Formula; Symmetry; Case; Functional; Result; experiment
triclinic C16H13N3O4; P-1; -; r²SCAN+rVV10; calculated minimum direct energy gap 1.77 eV; -
orthorhombic C4H14F5N2Sc; Ibam; -; r²SCAN+rVV10; calculated minimum direct energy gap 7.28 eV; -
monoclinic ThS2Cl2; C2/m; -; r²SCAN+rVV10; "calculated minimum direct energy gap 2.30 eV; calculated energy gap including spin-orbit interaction 2.27 eV"; -
tetragonal Ba3AlO5; P4/mbm; -; r²SCAN0; "calculated minimum direct energy gap 1.82 eV; ρ_calc 5.57 g/cc"; -
rhombohedral aluminum carbide; R-3m; -; HSE06; calculated minimum direct energy gap 2.88 eV; -
orthorhombic LiTlCo2F8; Cmmm; -; HSE06; "calculated minimum direct energy gap 2.41 eV; calculated energy gap including spin-orbit interaction 2.37 eV"; -
TlNpTiO6; P312; -; HSE06; "calculated minimum direct energy gap 2.34 eV; calculated energy gap including spin-orbit interaction 1.99 eV; calculated smallest direct gap including spin–orbit coupling (SOC) 2.05 eV"; -
monoclinic LaAgTe2; P21/c; -; HSE06; "calculated minimum direct energy gap 1.27 eV; calculated energy gap including spin-orbit interaction 1.04 eV; calculated smallest direct gap including spin–orbit coupling (SOC) 1.04 eV"; -
triclinic K2Co(NO2)2Cl2; P-1; -; HSE06; calculated minimum direct energy gap 3.59 eV; -
monoclinic CuHg2InSe4; Cm; -; HSE06; "calculated minimum direct energy gap 0.24 eV; calculated energy gap including spin-orbit interaction 0.19 eV; calculated smallest direct gap including spin–orbit coupling (SOC) 0.19 eV"; -
Cs6U5O12(AsO4)4; P-1; -; HSE06; "calculated minimum direct energy gap 4.20 eV; calculated energy gap including spin-orbit interaction 3.82 eV; calculated smallest direct gap including spin–orbit coupling (SOC) 3.84 eV"; -
monoclinic V3SBr7; Cm; -; HSE06; calculated minimum direct energy gap 2.12 eV; -
monoclinic EuNpO4; C2/c; -; r2SCAN; "calculated minimum direct energy gap 0.08 eV; calculated energy gap including spin-orbit interaction 0.06 eV"; -
orthorhombic HgTa3O7F3; Amm2; -; HSE06; "calculated minimum direct energy gap 2.89 eV; ρ_calc 7.73 g/cc; energy relative to competing phases 114 meV/atom"; -
trigonal La2GeCl2; P-3m1; -; HSE06; calculated minimum direct energy gap 1.00 eV; -
tetragonal SrAg2O4; I41/a; -; r2SCAN; calculated minimum direct energy gap 1.41 eV; -
orthorhombic Yb2O2(CO3); Cmcm; -; HSE06; calculated minimum direct energy gap 4.71 eV; -
monazite-type BiPO4; P21/c; -; HSE06; "calculated minimum direct energy gap 5.42 eV; calculated energy gap including spin-orbit interaction 4.62 eV; calculated smallest direct gap including spin–orbit coupling (SOC) 4.71 eV"; optical gap 3.8 eV (from a Tauc plot for an indirect gap, at an unstated temperature, by diffuse reflectance, on a powder)
tetragonal BaAg2Cl8; I422; -; HSE06; "calculated minimum direct energy gap 1.70 eV; calculated energy gap including spin-orbit interaction 1.60 eV"; -
rhombohedral Fr3NbTeS3; R3m; -; HSE06; "calculated minimum direct energy gap 3.01 eV; calculated energy gap including spin-orbit interaction 2.77 eV; calculated smallest direct gap including spin–orbit coupling (SOC) 2.82 eV"; -
rhombohedral SrBeSiO(BO3)2; R3; -; HSE06; calculated minimum direct energy gap 5.20 eV; -
tetragonal Li2SrTiS4; I-42m; -; HSE06; calculated minimum direct energy gap 2.93 eV; -
orthorhombic RbLiGaF6; Imma; -; HSE06; calculated minimum direct energy gap 1.18 eV; -
rock salt barium selenide; -; at the r2SCAN+rVV10 geometry; HISS; calculated minimum direct energy gap 3.35 eV; smallest direct gap 3.66 eV (NaCl type, single crystal, 2 K, direct gap at X point)
orthorhombic GaNpBr4; Imma; -; HSE06; calculated minimum direct energy gap 3.00 eV; -
monoclinic Al(OH)2Br·2H2O; C2/c; -; r²SCAN+rVV10; calculated minimum direct energy gap 5.46 eV; -
tetragonal NaLiTeF6; P42nm; -; HSE06; "calculated minimum direct energy gap 5.40 eV; calculated energy gap including spin-orbit interaction 5.16 eV; calculated smallest direct gap including spin–orbit coupling (SOC) 5.17 eV"; -
hexagonal calcium zinc oxysulfide; P63mc; -; r²SCAN+D4; calculated minimum direct energy gap 3.44 eV; optical gap 4.5 eV (the peak of the host exciton's band, not its onset, at 10 K, by luminescence excitation spectroscopy, on a powder)
tetragonal Li2MgZrO4; I-4m2; -; HSE06; calculated minimum direct energy gap 4.93 eV; -
orthorhombic CsYZnSe3; Cmcm; -; r²SCAN0; calculated minimum direct energy gap 4.12 eV; band gap 2.41 eV ((010) face, optical)
AgHgAsS3; Cc; -; HSE06; "calculated minimum direct energy gap 2.29 eV; calculated energy gap including spin-orbit interaction 2.12 eV; ρ_calc 5.74 g/cc; energy relative to competing phases 2 meV/atom"; optical gap 1.9 eV (at an unstated temperature), density 6.11 g/cm³ (laffittite)
trigonal ordered Cs1.5K0.5CuCl3; P-3m1; -; HSE06; "calculated minimum direct energy gap 3.71 eV; calculated energy gap including spin-orbit interaction 3.64 eV"; -